Simulation summary

Compound & Space group & Case & Functional & Remark & Result & measured \\
\hline
1T-CrTe2 & No. 164 & - & r2SCAN+U+rVV10 & - & computed E_g 0.00 eV & - \\
Ag2CdGeS2Te2 & C2 & - & SOGGA & doubtful: the gap is so narrow that the bands may be inverted & hole effective mass (harmonic mean over directions) 0.324 m_e & - \\
FeMnS2 & No. 115 & 2D form, 1-layer-thick film & rVV10 & doubtful & formation energy from the elements -0.49 eV/atom & - \\
OsBaO4I & No. 12 & - & r2SCAN+rVV10 & - & effective mass of electrons along the crystallographic b axis 6.0 m_e; m_e* (⊥ ab) 7.9 m_e; m_e* along a 13 m_e & - \\
Sn2Mg3O7 & No. 36 & - & DFT (r2SCAN) & - & theoretical density 5.30 g cm⁻³; ΔE vs. competing phases 70 meV per atom; E_coh 4.99 eV/atom & - \\
amorphous La2O3 & - & Ni on La's site, mean over sites & hybrid DFT (HSE06) & this method missed its lab check; a learned potential made the glass; often inside a band & vertical defect level above E_v, charge state -1 to -2 4.79 eV; vertical transition level (-1 → -2), depth below the conduction band minimum -0.03 eV & - \\
Al4In2Ag5LiSe12 & No. 82 & - & MACE-MPA-0 (machine-learned potential) & - & Debye temperature from elastic constants 195.1 K & - \\
Ti3BC3 & No. 123 & - & DFT (r2SCAN) & - & formation energy from the elements -0.89 eV/atom & - \\
AlCoCe3S7 & No. 173 & - & DFT (r2SCAN) & - & net magnetization 0.43 μ_B/atom & - \\
Ir2Ce3B2N3 & No. 139 & - & DFT (r2SCAN) & - & net magnetization 0.20 T; spin polarization at the Fermi level 58 % & - \\
strontium chloride (111) [Fm-3m] with a BaHfN2 (001) [P4/nmm] overlayer & - & - & r2SCAN+rVV10 & - & ideal work of separation 0.35 J/m²; shortest interfacial contact distance 3.17 Å; interfacial dipole -0.47 eV & - \\
PuLiO4 & No. 14 & - & DFT (r2SCAN) & - & electron effective mass 3.80 m_e & - \\
C20H13BrO5 & No. 2 & - & r2SCAN+rVV10 shifted to the HSE06 gap & - & zero-frequency electronic refractive index 1.89; high-frequency dielectric constant ε_∞ 3.59; refractive index at 589 nm 2.01; Δn (long-wavelength limit) 0.559; birefringence at 589 nm 0.715; absorption threshold for vertical transitions at α = 1 μm⁻¹ 2.33 eV & - \\
CH/Bi2Te2Se bilayer & - & - & r2SCAN+rVV10 & - & binding energy between the layers 12.8 meV/Å²; separation between the two sheets 2.96 Å; interfacial dipole -0.0916 eV & - \\
AgCN & R3m & +1% biaxial strain in the (11-20) plane & GLLB-SC & - & hole effective mass (harmonic mean over directions) 1.865 m_e & - \\
CuCsBr3 & No. 20 & - & r2SCAN+U+rVV10 & - & computed E_g 0.76 eV & band gap 1.8 eV (orthorhombic, face-sharing octahedral dimers, powder, 300 K, diffuse reflectance UV-Vis) \\
CaPd4Cu2 & I4/mmm & - & DFT (r2SCAN) & - & calcium 3d density of states at the Fermi energy per eV per calcium atom 0.13; palladium 4d density of states at the Fermi energy per eV per palladium atom 0.26; copper 3d density of states at the Fermi energy per eV per copper atom 0.11 & - \\
zincblende BP & No. 216 & sheared by +3% between the [110] and [001] axes & GFN1-xTB (tight binding) & - & wavenumber of the lowest-lying optical phonon at the Brillouin zone centre (negative if imaginary) 768.1 cm^-1 & - \\
YTh2P3 & Immm & - & DFT (r2SCAN) & - & electric field gradient (EFG) V_zz at yttrium nuclei 1.20 ×10²¹ V/m²; Y quadrupolar asymmetry parameter η_Q 0.37; electric field gradient (EFG) V_zz at thorium nuclei -1.49 ×10²¹ V/m²; Th quadrupolar asymmetry parameter η_Q 0.61; absolute value of eQV_zz/h at the thorium nucleus 112 MHz; highest pure quadrupole resonance frequency of thorium 31.6 MHz & - \\
ordered Ga0.5Al0.5As & No. 164 & point defect Si_Ga, 1-in-9 replacement & optPBE-vdW & doubtful: it includes the strain energy of another functional's geometry & ΔE_sub 0.52 eV & - \\
PtNiAgAl3 & P4mm & on the lattice of PtNiCuAl3 & MACE-MPA-0 (machine-learned potential) & without LO-TO splitting & ω_max(Γ) 401 cm^-1 & - \\
Ba5YS6 & C2/m & - & r2SCAN+rVV10 & - & CIELAB lightness L* 40; CIE 1976 a* coordinate -2; color parameter b* -9; C* (CIELAB color) 10 & - \\
tetragonal zircon VBiO4 & - & - & r2SCAN0 & - & atomic volume 14.1 A^3/atom & volume 14.63 Å³/atom (diffraction) \\
HfRhAl & P-62m & - & DFT (r2SCAN) & - & incompressibility 167 GPa & - \\
ZnHg2Cd5S8 & No. 1 & point defect Hg_Cd[0] (site 4 of 5), 32-atom host supercell, chemical potentials taken from the elemental phases & DFT (r2SCAN) & - & energy of formation 1.21 eV & - \\
Ga3InCu4La2 & No. 115 & - & DFT (r2SCAN) & - & average partial charge on lanthanum by Bader partitioning 1.54 e; average partial charge on copper by Bader partitioning -0.53 e; average partial charge on indium by Bader partitioning -0.06 e; average partial charge on gallium by Bader partitioning -0.30 e & - \\
RuPu (110) & No. 221 & 11.7-Å-thick slab & DFT (r2SCAN) & doubtful & WF 3.08 eV & - \\
Li4Be3P3O12Cl sodalite & - & temperature: 300 K & DFT (r2SCAN) & - & cutoff frequency for 50% of the phonon heat transport 61 cm^-1; cutoff frequency for 90% of the phonon heat transport 165 cm^-1 & - \\
ordered Mg0.75Zn0.25O & No. 47 & - & DFT (r2SCAN) & - & incompressibility 173 GPa & - \\
AlZn5Sc2 & No. 38 & - & DFT (r2SCAN) & - & TCR at 300 K 0.36 % per K; electrical resistivity at 77 K 3.4 μΩ·cm; electrical resistivity ρ at 300 K of a 8 nm wire oriented along the most favourable of the three axes 33 μΩ·cm; current-weighted MFP at 300 K 7.4 nm; τ_Drude (300 K) 11 fs; Wiedemann–Franz estimate of κ_e at T = 300 K 34 W/(m K) & - \\
Ba2N2Br & No. 15 & - & hybrid DFT (HSE06) & - & computed E_g 0.00 eV & - \\
α-AuSe & C2/m & - & r2SCAN+rVV10 & - & formation energy from the elements -0.09 eV/atom & AuSe (β, C2/m): formation enthalpy -3.9 kJ/mol (298 K) \\